First-principles data

A15 GaV3, under biaxial strain of +3% in the (001) plane, other dimensions fixed by DFT-PBEsol (remark: without LO-TO splitting) -> highest Γ-point phonon frequency 241 cm^-1
B6YZr2 (P6/mmm, no. 191) by DFT (r2SCAN) -> Y 4d partial density of states at the Fermi level per eV per Y atom 0.33, Zr 4d partial density of states at the Fermi level per eV per Zr atom 0.37, B 2p partial density of states at the Fermi level per eV per B atom 0.065
Ag2CdSiSe3S (Cm) by DFT (r2SCAN) (remark: signs depend on the cell's orientation) -> d32 coefficient for second-harmonic generation 15.5 pm/V, d11 coefficient for second-harmonic generation -15.2 pm/V, d13 coefficient for second-harmonic generation -13.9 pm/V, d31 coefficient for second-harmonic generation -13.8 pm/V, d12 coefficient for second-harmonic generation -3.29 pm/V, d33 coefficient for second-harmonic generation -1.06 pm/V
V6C2N (P-31m), (0001) surface, ending in 3 V over 2 C by DFT (r2SCAN) -> electron work function 4.8 eV
Cu4Au3Ga (Immm) by DFT (r2SCAN) -> reflectance (λ = 450 nm) 54 %, reflectance (λ = 550 nm) 62 %, reflectance (λ = 633 nm) 74 %, reflectance (λ = 650 nm) 77 %
Cs3MnO3 (P-1, no. 2) by DFT (r2SCAN) -> splitting between the top valence band and the next same-spin band 0.01 eV
GaMoO6Sn (P4_2nm, no. 102) by r²SCAN+U and HSE06 -> electronic contribution to the dielectric constant 5.05, ε_ionic 21.5, n 2.25, optical birefringence 0.152, below-gap reflectance 0.147, electronic polarizability αe 13.6 Å³ per formula unit
amorphous Sn50In18Si18Ga14 oxide by r²SCAN+rVV10 (remark: a learned potential made the glass) -> density 5.76 g/cm^3
GeNiRhZn (I-4m2, no. 119) by DFT (r2SCAN) -> real part of the dielectric function at 633 nm 1.3, imaginary dielectric function ε2(633 nm) 15
Al0.5Sc0.5B2 (P6/mmm, no. 191), disordered solid solution by DFT (r2SCAN) -> cell volume per atom 9 Å3/atom
CrN2Se2 (C2/m, no. 12) by r²SCAN+rVV10 (remark: may be too low, without LO-TO splitting) -> highest phonon frequency ω_max 2402 cm^-1
In12P10S3 (R3), light: lamp, lifetime: 1, gap: HSE06, bands: semilocal by a photovoltaic cell's simulation (drift-diffusion, with HSE06's gap and AMSET on r²SCAN's bands) -> power conversion efficiency under lamp illumination 23.5 %, Voc under lamp light 0.69 V, short-circuit current density Jsc normalized to lamp irradiance 450 mA/W, FF under lamp light 76 %
SiTh (Fm-3m, no. 225) by DFT-PBEsol -> cell volume per atom 27 Å3/atom; vs measured: SiTh (Pnma): volume 24.08 Å³/atom (diffraction)
BaTeO4 (P21/c), (100) surface, ending in O over Ba, from the bulk band edges by DFT (r2SCAN) -> surface ionization energy 5.3 eV
LiCu3 (Pm-3m) by rev-vdW-DF2 -> enthalpy of formation 0.0 eV atom⁻¹
Cl2LaRbTe (Cmcm, no. 63) by hybrid DFT (HSE06) -> computed smallest direct gap 1.88 eV, computed SOC-corrected band gap 1.58 eV, computed minimum direct band gap with spin-orbit coupling 1.58 eV